Simulation summary

## tetragonal cesium sodium indium silicide (CsNaIn2Si2) in P4mm
HSEsol results
volume per atom: 29.6 Å^3/atom

## tetragonal intermetallic SrPtAl3 in I4mm
PBEsol results
volume per atom: 20.4 Å^3/atom

## orthorhombic intermetallic Sr4Pd3Cu in Pmm2
r2SCAN results
volume per atom: 27.5 Å^3/atom

## K2HgTe in P4/mmm
r2SCAN results
volume per atom: 35.7 Å^3/atom

## orthorhombic Ba1 O8 Se1 V2 in Pnma
r²SCAN+D3 results
volume per atom: 13.9 Å^3/atom
experiment: volume = 14.02 Å³/atom (296 K, diffraction)

## Pt5InGe in P4/mmm, +0.75% biaxial strain in the (001) plane
r2SCAN results
volume per atom: 16.4 Å^3/atom

## orthorhombic Ge1 Pd1 Si1 Y1 in Cmcm, +1.5% biaxial strain in the (010) plane
r2SCAN results
volume per atom: 18.9 Å^3/atom

## monoclinic hafnium niobium telluride (Hf2Nb3Te4) in Cm
r2SCAN results
volume per atom: 23.1 Å^3/atom

## orthorhombic titanium aluminum silicide (TiAlSi) in Cmcm
r2SCAN results
volume per atom: 14.9 Å^3/atom

## monoclinic Cd2 Cs1 K1 Po2 S1 in Cm, +2.4% biaxial strain in the (001) plane
PBEsol results
volume per atom: 36.8 Å^3/atom

## SmGaSb2 in C2221
r²SCAN+rVV10 results
volume per atom: 25.8 Å^3/atom
experiment: volume = 25.77 Å³/atom (295 K, diffraction)

## tetragonal intermetallic Ni4Pt5Cu in P4/mmm
PBEsol results
volume per atom: 12.9 Å^3/atom

## monoclinic barium praseodymium tungsten oxide (Ba2PrWO6) in C2/m
r²SCAN+U results
volume per atom: 15.9 Å^3/atom

## chalcopyrite MgSiAs2
r²SCAN+rVV10 results
volume per atom: 23.2 Å^3/atom

## monoclinic Cd1 Pb2 Se2 Te1 in Cm
MACE-MPA-0 (machine-learned potential) results
volume per atom: 29.6 Å^3/atom

## Ti8Ge15WO48 in P1
HSE06 results
volume per atom: 13.0 Å^3/atom

## monoclinic magnesium molybdenum oxide (MgMoO4) in C2/c
r²SCAN+D3(BJ)-ATM results
volume per atom: 11.2 Å^3/atom
experiment: MgMoO4 (C2/m): volume = 13.23 Å³/atom (293 K, diffraction)

## hexagonal niobium oxide (NbO2) in P63/mmc
r²SCAN+D3(BJ) results
volume per atom: 12.3 Å^3/atom
experiment: NbO2 (I41/a): volume = 11.68 Å³/atom (diffraction)

## monoclinic S2 Se2 Sn1 Zr1 in C2/m
rVV10 results
volume per atom: 25.3 Å^3/atom

## orthorhombic molybdenum aluminum gallium antimonide (Mo3AlGa2Sb3) in Fmm2, -2.4% biaxial strain in the (100) plane
PBEsol results
volume per atom: 16.3 Å^3/atom

## tetragonal Ca2 O1 Se1 in I-42d
PET-OMat-S (machine-learned potential) results
volume per atom: 22.4 Å^3/atom

## orthorhombic intermetallic TiCuZnAl in Pmmm
HSE06 results
remark: doubtful: it relaxed to a cell whose proportions differ from the given one's by over 8%
volume per atom: 14.5 Å^3/atom

## Ba2CdAmO6 in Fm-3m
r2SCAN results
volume per atom: 15.8 Å^3/atom

## trigonal As1 B6 N1 P4 in P3m1, at 5 GPa
r2SCAN results
volume per atom: 10.8 Å^3/atom